Calculated properties

With r2SCAN shifted to the HSE06 gap, we obtain for PbScPuO<sub>6</sub> in P-31c, trigonal a computed blueshift of the absorption onset from the bandgap of 0.00 eV, an E<sub>onset</sub> (direct absorption, α = 10/μm) of 2.56 eV, a direct-transition absorption coefficient α(589 nm) of 0.00 per μm and an ideal solar cell efficiency for a 0.5 μm thick absorber with direct absorption only of 14.6 %. With DFT (PBEsol), we obtain for Au<sub>3</sub>Ge in Imm2, orthorhombic an E<sub>f</sub> of 0.0 eV/atom. Calculations on PdPbF<sub>6</sub> in R-3, rhombohedral (-2% (0001) biaxial strain) with DFT (PBEsol) (remark: doubtful: two programs disagree under PBEsol) yield a mean atomic volume of 16 Å3/atom. Calculations on a neutral interstitial B atom (B<sub>i</sub>) in Mg<sub>2</sub>Au<sub>9</sub>Zn in P4/mmm, tetragonal (vs. pure elements, 24 atoms/cell) with PET-MAD-S 1.6 (machine-learned potential) yield a ΔE<sub>f</sub> of 1.6 eV. With r2SCAN+rVV10, we obtain for K<sub>3</sub>BiSe<sub>3</sub> in P2<sub>1</sub>3, cubic (T = 300 K) a κ<sub>L</sub> of 0.47 W/mK, a lattice contribution to thermal conductivity in the isotopically pure limit of 0.47 W/mK, a phonon thermal conductivity for a grain size of 100 nm of 0.40 W/mK, a phonon thermal diffusivity D<sub>ph</sub> of 0.38 mm²/s, a C<sub>V</sub> of 1.24 MJ/(m³ K) and a heat-capacity-weighted anharmonic phonon linewidth as a percentage of frequency of 4.1. With r2SCAN meta-GGA, we obtain for BaAg6F12 in R-3m a separation of the two highest valence bands in the VBM spin channel of 0.25 eV. Calculations on CaNbSbO<sub>6</sub> in P-31c, trigonal with r2SCAN + spin-orbit coupling yield a valence-band spin-splitting energy of 0.00 meV, a valence-band linear Rashba/Dresselhaus spin-splitting coefficient of 0.00 eV Å, a SOC-induced conduction-band spin splitting of 0.00 meV and a coefficient α of the linear-in-k spin splitting in the conduction band of 0.00 eV Å. Calculations on an As-on-Ga substitution (AsGa) in non-crystalline Ga<sub>40</sub>O<sub>60</sub> (mean value for the sites sampled) with HSE06 hybrid DFT (remark: this method failed its lab check; a learned potential made the glass) yield an effective Hubbard correlation energy U of the defect in the +1 charge state of -1.11 eV and an effective Hubbard correlation energy U of the defect in the 0 charge state of 2.87 eV. Calculations on the (001) face of marrite (AgPbAsS<sub>3</sub>) (10.9-Å-thick slab) with HISS+SOC yield a computed E<sub>g</sub>^dir of 2.330 eV. Calculations on CaIrZnGa in Cmc21 with r2SCAN meta-GGA yield a resistivity–mean free path product along the worst axis of 63.4 ×10⁻¹⁶ Ω m². Calculations on Ti<sub>6</sub>Cr<sub>7</sub> in R-3m, rhombohedral with r2SCAN meta-GGA yield a resistivity–mean free path product along the worst axis of 24.8 ×10⁻¹⁶ Ω m² and a transport spin polarization of -13 %. Calculations on TaNb2Te6 in C2/m with r2SCAN+rVV10 yield an occupation n_5d per Ta atom of 4.0, a Ta 5d-band center vs. E<sub>F</sub> (occupied states) of -2.98 eV, an occupation n_4d per Nb atom of 4.3, a Nb 4d-band center vs. E<sub>F</sub> (occupied states) of -2.41 eV, an occupation n_5s per Te atom of 1.8 and a Te 5s-band center vs. E<sub>F</sub> (occupied states) of -11.45 eV. With r2SCAN meta-GGA, we obtain for LaNi3Pt2 in Cmmm a single-crystal elastic constant C11 of 280 GPa, a single-crystal elastic constant C12 of 114 GPa, a single-crystal elastic constant C13 of 110 GPa, a single-crystal elastic constant C22 of 256 GPa, a single-crystal elastic constant C23 of 114 GPa and a single-crystal elastic constant C33 of 304 GPa. Calculations on Sc2ZrTaNi8Ga4 in Imm2 with r2SCAN meta-GGA yield a mean bond length at the Ta site for 8-fold coordination of 2.607 Å. Calculations on AgCd<sub>2</sub>GaS<sub>4</sub> in I-42m, tetragonal with r2SCAN meta-GGA yield a u<sub>rms</sub> of Ag along c at 298 K of 0.184 Å, an rms displacement of Ag perpendicular to c at 298 K of 0.163 Å, a u<sub>rms</sub> of Cd along c at 298 K of 0.133 Å, an rms displacement of Cd perpendicular to c at 298 K of 0.130 Å, a u<sub>rms</sub> of Ga along c at 298 K of 0.102 Å and an rms displacement of Ga perpendicular to c at 298 K of 0.106 Å. With r2SCAN meta-GGA, we obtain for Mn2Fe3Ga3 in Pmmm a CIE 1976 lightness of 78, an a* of -1, a b* of 3 and a chroma C* of 4. Calculations on MoAlGe in P3<sub>2</sub>12, trigonal with HSE06 hybrid DFT yield a lowest zone-centre optic mode frequency (negative when imaginary) of 98.64 cm^-1. Calculations on BaFe<sub>2</sub>(SeO<sub>3</sub>)<sub>4</sub> in P2/c, monoclinic with r2SCAN+U yield a 1D u<sub>rms</sub>(Ba) at 298 K of 0.111 Å, a 1D u<sub>rms</sub>(Fe) at 298 K of 0.089 Å, a 1D u<sub>rms</sub>(Se) at 298 K of 0.094 Å and a 1D u<sub>rms</sub>(O) at 298 K of 0.117 Å. Calculations on BaRu<sub>2</sub>O<sub>6</sub> in P-31m, trigonal with r2SCAN meta-GGA yield a density of 5.38 g/cm³, an energy above the convex hull of competing phases of -34 meV atom⁻¹ and a cohesive energy of the solid of 5.19 eV/atom. With r2SCAN meta-GGA, we obtain for IrPS in P2<sub>1</sub>3, cubic (T = 300 K) a κ<sub>L</sub> of 52 W/mK, a lattice contribution to thermal conductivity in the isotopically pure limit of 53 W/mK, a phonon thermal conductivity for a grain size of 100 nm of 17 W/mK, a phonon thermal diffusivity D<sub>ph</sub> of 23 mm²/s, a C<sub>V</sub> of 2.25 MJ/(m³ K) and a heat-capacity-weighted anharmonic phonon linewidth as a percentage of frequency of 0.18. Calculations on Fe substituting for Ag in AgInTe2 in I-42d (1 in 8) with r2SCAN0 (remark: doubtful) yield a computed max. energy gap near E<sub>F</sub> of 1.282 eV. As measured, undoped AgInTe2 (I-42d) has a band gap of 1.04 eV. With r2SCAN meta-GGA, we obtain for the (02-21) surface of AgBiTi2O6 in R3 a γ<sub>surf</sub> of 0.8 J/m2. Calculations on a neutral Ge vacancy defect (VGe) (site 2 of 5) in Ti<sub>4</sub>GaGe<sub>7</sub> in C2, monoclinic (vs. pure elements, 48 atoms/cell) with SevenNet-0 (machine-learned potential) yield a ΔE<sub>f</sub> of 0.3 eV. With r2SCAN meta-GGA, we obtain for ZrFe6Al6 in Immm a single-crystal elastic constant C44 of 60.6 GPa, a single-crystal elastic constant C55 of 110 GPa and a single-crystal elastic constant C66 of 69.2 GPa. With HSE06 hybrid DFT, we obtain for the random-alloy phase of W(S<sub>1−x</sub>O<sub>x</sub>)<sub>2</sub> (x = 0.128) in R3m, rhombohedral a computed E<sub>gap</sub> with SO coupling of 1.62 eV, a smallest direct gap among the calculated k-points of 2.46 eV and a computed band gap bowing parameter of -0.32 eV. Calculations on a Br-on-S substitution (BrS) (site 2 of 4) in ZrSn<sub>3</sub>S<sub>6</sub>Te<sub>2</sub> in Cm, monoclinic (1/12 substitution) with r2SCAN meta-GGA yield a DOS near E<sub>F</sub> (about ±0.4 eV) of 0.227 states/eV per atom. Calculations on V<sub>2</sub>WFe<sub>4</sub>Ga in Pmmm, orthorhombic with vdW-DF-cx (remark: doubtful) yield a DOS near E<sub>F</sub> (about ±0.4 eV) of 1.063 states/eV per atom, a spin polarization near the Fermi level of 36.35 % and a largest local spin magnetic moment μ<sub>spin</sub> of 1.657 μ_B. Calculations on a rhombohedral Ni<sub>3</sub>C(10-10) slab (Ni<sub>3</sub>C-terminated, with Ni<sub>3</sub>C beneath) with r2SCAN meta-GGA yield an outward relaxation of surface Ni atoms relative to the slab center of -0.15 Å and an outward relaxation of surface C atoms relative to the slab center of -0.04 Å. Calculations on Mo<sub>2</sub>RhAg in Pmmm, orthorhombic (keeping the Mo<sub>2</sub>RhNi lattice) with DFT (PBEsol) yield a lowest zone-centre optic mode frequency (negative when imaginary) of 132.8 cm^-1. With r2SCAN meta-GGA, we obtain for Zr<sub>2</sub>Ni<sub>2</sub>In in P4/mbm, tetragonal a Fermi-level DOS projected onto Zr 4d orbitals (per eV per Zr atom) of 0.68, a Fermi-level DOS projected onto Ni 3d orbitals (per eV per Ni atom) of 0.32, a Fermi-level DOS projected onto In 5s orbitals (per eV per In atom) of 0.018 and a Fermi-level DOS projected onto In 5p orbitals (per eV per In atom) of 0.33. Calculations on YMg<sub>4</sub>Rh<sub>2</sub> in P4<sub>2</sub>/mnm, tetragonal with r2SCAN meta-GGA yield a hyperbolic spectral bandwidth Δ(ħω) of 0.00 eV and a mean ε2 over 800–2500 nm (interband only, no Drude term) of 36. With r2SCAN meta-GGA, we obtain for CaCu2Sb2 in P4/nmm a reflectance trough wavelength of 680 nm and a reflectivity at the dip wavelength of 32 %.